- rhombohedral La2O3 (space group R-3c, No. 167): r2SCAN lowest optical phonon at the zone centre (negative if imaginary) 111.3 cm⁻¹, mean linear thermal expansion coefficient at 300 K 7.062 10⁻⁶/K, mean Grüneisen parameter at 300 K 1.007, heat capacity at constant pressure at 300 K 109.70 J/(mol K), entropy at 298.15 K 132.75 J/(mol K) [expt.: La2O3 (P-3m1): linear thermal expansion coefficient = 11.9 10⁻⁶/K (298 to 1053 K), heat capacity = 108.77 J/(mol K); La2O3 (phase not stated): standard entropy = 30.43 cal/(mol K) (298.15 K, measured from 5 K, estimated entropy below, cryogenic calorimetry)]
- rhombohedral RbAsF6 (space group R-3, No. 148): r2SCAN vibrational entropy (50 K) 38.4 J/(mol K), vibrational entropy (100 K) 86.4 J/(mol K), vibrational entropy (200 K) 161.6 J/(mol K), vibrational entropy (298 K) 219.2 J/(mol K), vibrational entropy (600 K) 341.6 J/(mol K), vibrational entropy (1000 K) 439.2 J/(mol K) [expt.: standard entropy = 224.5 J/(mol K) (298.15 K, adiabatic calorimetry)]